Q: What does HSE06 give for monoclinic Na3Bi2NpSe6 (C2/m)?
A: The computed E_g is 2.20 eV.

Q: What does HSE06 give for tetragonal Sc2MoO6 (P4_2/mnm)?
A: The computed E_g is 3.16 eV.

Task: estimate the HSE06 result for EuCuTeO6 (P-31c).
Answer: computed E_g 2.88 eV

Task: estimate the HSE06 result for trigonal Ba2CaSe3 (P-3m1).
Answer: computed E_g 2.77 eV

Task: estimate the MS2 result for monoclinic In4(P2S6)3 (P2_1/c).
Answer: computed E_g 1.93 eV

Task: estimate the HISS result for Au3NbSe2STe (Cm).
Answer: computed E_g 1.61 eV

Task: estimate the r2SCAN result for monoclinic Hf3ZrO (Cm).
Answer: computed E_g 0.00 eV

Task: estimate the HSE06 result for orthorhombic Cs2KNaOI2 (Immm) (+1.2% (001) biaxial strain).
Answer: computed E_g 2.72 eV

Q: What does mBEEF give for Ca2TiO4 (P4122) (+1.5% uniaxial strain along [001], other dimensions held)?
A: The computed E_g is 3.78 eV.

Task: estimate the AM05 result for orthorhombic InGaTe2 (I222) (P = 1 GPa).
Answer: computed E_g 0.00 eV

Task: estimate the HSE06 result for trigonal Rb3Ag2PdF9 (P-3m1).
Answer: computed E_g 0.00 eV

Q: What does HSE06 give for trigonal Zn6SeTe5 (P3m1)?
A: The computed E_g is 1.62 eV.

Task: estimate the HSE06 result for orthorhombic ZrPd2Si2 (Cmc2_1).
Answer: computed E_g 0.00 eV

Q: What does r2SCAN give for LiPb2MnO6 (R3)?
A: The computed E_g is 0.00 eV.

Q: What does HSE06 give for monoclinic Sr3La2UN6 (C2/m)?
A: The computed E_g is 2.03 eV.

Q: What does HSE06 give for orthorhombic Ta5Pb (Cmmm)?
A: The computed E_g is 0.00 eV.

Q: What does HSE06 give for tetragonal SrCu2Se2 (I4/mmm)?
A: The computed E_g is 1.83 eV.

Task: estimate the r2SCAN result for orthorhombic Sc6Ga2Al (Immm).
Answer: computed E_g 0.00 eV

Q: What does GW (G0W0 from r²SCAN) give for orthorhombic Sr2PbO4 (Pbam)?
A: The computed E_g is 2.97 eV.
As measured, it has a band gap of 1.75 eV (orthorhombic Pbam, powder, 300 K, UV-Vis diffuse reflectance).

Task: estimate the GAM result for orthorhombic TaPd5 (Cmmm).
Answer: computed E_g 0.00 eV

Q: What does HSE12 give for orthorhombic WSi3O8 (Immm)?
A: The computed E_g is 1.89 eV.

Q: What does HSE06 give for Pt4Au (I4/m)?
A: The computed E_g is 0.00 eV.

Q: What does HSE06 give for rhombohedral HgZn5S4Te2 (R3) (shear strain of +3% between the [11-20] and [0001] directions)?
A: The computed E_g is 1.52 eV.

Task: estimate the r2SCAN result for cubic MoMn3Se4 (P-43m) (remark: doubtful).
Answer: computed E_g 0.00 eV

Task: estimate the HSE06 result for chalcopyrite AgAlS2 (I-42d).
Answer: computed E_g 3.16 eV
As measured, AgAlS2 (I-42d) has a band gap of 3.13 eV (chalcopyrite).

Q: What does r2SCAN give for monoclinic V2Pd6Au (C2/m)?
A: The computed E_g is 0.00 eV.

Q: What does r2SCAN give for monoclinic Li2HfO3 (C2/m)?
A: The computed E_g is 5.16 eV.

Task: estimate the HSE06 result for triclinic C14H15NO5 (P1).
Answer: computed E_g 3.67 eV

Q: What does HSE06 give for monoclinic LaAl4Am3O12 (C2)?
A: The computed E_g is 2.70 eV.

Q: What does AK13 give for MgZnGeO4 (Imma) (on the lattice of MgZnSnO4)?
A: The computed E_g is 3.05 eV.

Task: estimate the PBEsol result for the (110) surface of tetragonal Co3Ni2Si5 (P4/mmm) (t_film = 3.9 Å).
Answer: computed E_g 0.00 eV

Task: estimate the PBEsol+SOC result for PtCo2 (Fd-3m).
Answer: computed E_g 0.00 eV